Computed values

Lu6CoO12 (No. 148) was studied in PBEsol, where its volume per atom equals 12.1 A^3/atom.
P-type transport in ordered Hg0.25Cd0.75Te (No. 215) was studied in HSE06 + spin-orbit coupling, where its S (900 K, doping 1e+18 cm⁻³) equals 554 uV/K, its S (900 K, doping 1e+19 cm⁻³) equals 407 uV/K, its S (900 K, doping 1e+20 cm⁻³) equals 219 uV/K and its S (900 K, doping 1e+21 cm⁻³) equals 86 uV/K.
Ag3(O2)F2 (C2/m) was studied in HSE06, where its largest absolute integrated magnetization in any O atomic sphere equals 0.29 Bohr magnetons.
Within r2SCAN, CuGa3As2Se2 (No. 115) is found to have an energy above the hull (EAH) of 9 meV/atom, a cohesion energy of 3.41 eV per atom and a density of 5.40 g/cm^3.
Within r2SCAN+rVV10, Al2S2ICl (Cm) is found to have an Al–Cl nearest-neighbor distance of 2.10 Å, an Al–S nearest-neighbor distance of 2.30 Å and an Al–I nearest-neighbor distance of 2.46 Å.
Within r2SCAN+U+rVV10, LiWCl6 (No. 1) is found to have a W–Cl nearest-neighbor distance of 2.25 Å and a Li–Cl nearest-neighbor distance of 2.47 Å.
In2AlPAs2 (Cm) was studied in r2SCAN (remark: doubtful), where its ε∞ (isotropic average) equals 9.900 and its n∞ (orientational average) equals 3.146.
Within HSE12, TbY2AuZn2 (P-3m1) is found to have a calculated band gap of 0.00 eV.
The (010) surface of Na3GaF6 (P21/c) (ending in F over F, from the bulk band edges) was studied in HSE06, where its surface ionization energy equals 10.57 eV.
ZrCuGa2 (No. 63) was studied in r2SCAN, where its C11 equals 221 GPa, its C12 equals 71.4 GPa, its C13 equals 116 GPa, its C22 equals 205 GPa, its C23 equals 56.1 GPa and its C33 equals 223 GPa.
InSiSe (R-3m) was studied in GW (G0W0 from r2SCAN), where its calculated band gap equals 1.59 eV.
Ti3Pd2Pt (P4/mmm) was studied in r2SCAN, where its Ti 3d partial density of states at the Fermi level per eV per Ti atom equals 1.05, its Pd 4d partial density of states at the Fermi level per eV per Pd atom equals 0.25 and its Pt 5d partial density of states at the Fermi level per eV per Pt atom equals 0.22.
Au2S (Pn-3m) was studied in r2SCAN, where its bulk modulus K equals 78 GPa. In experiments on Au2S (Pn-3m), the bulk modulus is 18.6 GPa (cubic cuprite-type, powder, 300 K, diamond-anvil cell synchrotron XRD).
Within r2SCAN, migration of the Cu interstitial in zinc-blende gallium monophosphide (charge state +1) is found to have a ΔEm for three-dimensional migration of 0.48 eV.
Within r2SCAN, Sc2Ni6B (No. 166) is found to have a C_abs/V of a small sphere in water (400–700 nm) of 14 μm²/μm³ and a C_abs/V of a small sphere in water (700–1350 nm) of 3.7 μm²/μm³.
Cr2S3 (R-3m) was studied in r2SCAN+rVV10, where its hole effective mass mh* in the (001) plane equals 1.9 m0 and its mh* along c equals 2.0 m0.